{"formula": "Sc₂Ti₂O₇", "sg": "C2/m", "case": "free holes", "xc": "r2SCAN + SOC", "Seebeck coefficient α for a doping density of 1e+18/cm³ at 600 K [μV/K]": 796, "Seebeck coefficient α for a doping density of 1e+19/cm³ at 600 K [μV/K]": 598, "Seebeck coefficient α for a doping density of 1e+20/cm³ at 600 K [μV/K]": 400, "Seebeck coefficient α for a doping density of 1e+21/cm³ at 600 K [μV/K]": 209}
{"formula": "YPt₂/GaN(0001̄) Schottky junction", "xc": "r2SCAN with HSE06 band edges", "remark": "this method failed its lab check", "Schottky barrier Φ_n [eV]": 0.07, "Schottky barrier Φ_p [eV]": 3.08}
{"formula": "ternary skutterudite Co₂Ge₃Te₃", "case": "H interstitial, growth conditions giving the lowest defect formation energy", "xc": "r2SCAN with HSE06 band edges", "defect formation energy E^f for a mid-gap Fermi level [eV]": 1.26}
{"formula": "Mg3(BO3)2", "sg": "Pnnm", "case": "Be on B's site", "xc": "r2SCAN with HSE06 band edges", "PL FWHM (300 K, electron capture, initial charge 0) [eV]": 0.86}
{"formula": "rhombohedral Al4C3", "sg": "R-3m", "xc": "HSE", "calculated E_g [eV]": 2.2, "lab value": "band gap = 3.0 eV (approximate value)"}
{"formula": "Cu₃In", "sg": "Pmmn", "xc": "r²SCAN", "V/N [Å³ per atom]": 14}
{"formula": "Sr₂MnGaO₅", "sg": "Fmmm", "xc": "r2SCAN+U", "E_f [eV atom⁻¹]": -2.6}
{"formula": "Al17O21N3", "sg": "P1", "case": "electrons", "xc": "r2SCAN + SOC", "(S²σ/τ)_max at T = 300 K [×10¹⁰ W/(m K² s)]": 2.6, "(S²σ/τ)_max at T = 600 K [×10¹⁰ W/(m K² s)]": 7.2, "(S²σ/τ)_max at T = 900 K [×10¹⁰ W/(m K² s)]": 13}
{"formula": "Th₂RuCl₂", "sg": "R3̄m", "xc": "r2SCAN+rVV10", "D(E_F) with spin-orbit interaction [per eV per atom]": 0.21}
{"formula": "BaMg₂GaGe", "sg": "I4mm", "xc": "r²SCAN", "V/N [Å³ per atom]": 25}
{"formula": "HfZr2Ni4Ge4", "sg": "Immm", "xc": "r²SCAN", "bandgap calculated with spin–orbit coupling (SOC) [eV]": 0.00}
{"formula": "Y₂Co₂SiC", "sg": "Immm", "xc": "r2SCAN + SOC", "MAE density [MJ/m³]": 0.30, "magnetic anisotropy energy (MAE) [meV per magnetic atom]": 0.093}
{"formula": "Zn2GaSn", "sg": "I-42d", "xc": "r²SCAN", "V_zz(Zn) [×10²¹ V/m²]": -5.33, "η of the EFG at Zn": 0.27, "absolute value of eQV_zz/h at the zinc nucleus [MHz]": 15.7, "highest Zn NQR frequency [MHz]": 4.65, "V_zz(Ga) [×10²¹ V/m²]": -11.7, "η of the EFG at Ga": 0.00}
{"formula": "ordered GeTe₀.₅Se₀.₅", "sg": "R3̄m", "xc": "r²SCAN", "average atomic basin volume of germanium from Bader analysis [Å³]": 19.2, "average atomic basin volume of tellurium from Bader analysis [Å³]": 32.2, "average atomic basin volume of selenium from Bader analysis [Å³]": 26.9}
{"formula": "CsCl-type NiAl", "xc": "r²SCAN", "G-modulus [GPa]": 84.9, "modulus of elasticity [GPa]": 220, "negative ratio of transverse to axial strain": 0.29, "ρ [g cm⁻³]": 6.06, "bulk modulus (K) [GPa]": 178, "A_U": 1.8, "lab value": "shear modulus = 71.5 GPa (B2, 298 K), Young's modulus = 190 GPa, Poisson's ratio = 0.313 (298 K), density = 5.9 g/cm³ (B2), bulk modulus = 158 GPa"}
{"formula": "AuAlS₂", "sg": "P6₃/mmc", "case": "absolute temperature 600 K", "xc": "r²SCAN", "cutoff frequency for 50% of the phonon heat transport [cm⁻¹]": 72, "cutoff frequency for 90% of the phonon heat transport [cm⁻¹]": 206}